Simulation summary

Crystal; Symmetry; System; Theory; Result; expt.
Sr2FeGa3; No. 194; -; r2SCAN; "mean Bader effective charge QB of Sr 1.27 e; mean Bader effective charge QB of Fe -0.20 e; mean Bader effective charge QB of Ga -0.78 e"; -
SmCuPb; No. 186; -; r2SCAN; "Tc (μ* = 0.10, no 4f moments) 0.00 K; Tc (μ* = 0.16, no 4f moments) 0.00 K"; -
CaF2; P63/mmc; at 4 GPa; HSE06+BSE; "ground-state direct-exciton binding energy 1.092 eV; optical gap (lowest bright exciton) 7.348 eV; RI at 589 nm (incl. excitons) 1.627"; CaF2 (Fm-3m) at ambient pressure: exciton binding energy = 1 eV (single crystal, from exciton peak to conduction band bottom, spectra accuracy about 0.6 eV, X-ray emission/quantum yield spectra), refractive index = 1.434 (at 589 nm)
In3AlAs4; No. 156; -; HSE06; softest optical mode frequency at q = 0 (negative if unstable) 39.35 cm⁻¹; -
W(110) on top of SrHfO3(001); -; -; r²SCAN+rVV10 with HSE06 band edges; Schottky barrier to the conduction band 1.63 eV; -
C16H13FN2O6; No. 4; -; r²SCAN+rVV10; "2p-projected electron count per C site in the occupied bands 2.5; VBM-referenced center of mass of the occupied C 2p partial DOS -4.84 eV; 1s-projected electron count per H site in the occupied bands 0.7; VBM-referenced center of mass of the occupied H 1s partial DOS -5.44 eV; 2p-projected electron count per O site in the occupied bands 4.5; VBM-referenced center of mass of the occupied O 2p partial DOS -3.29 eV"; -
La6C2NS3; No. 12; -; r2SCAN; K0 94 GPa; -
(100) Y5Rh2O12 surface; No. 12; terminated by 2 Y, with 2 O beneath; r2SCAN; magnetization integrated within the sphere around each topmost Rh atom 0.64 μ_B; -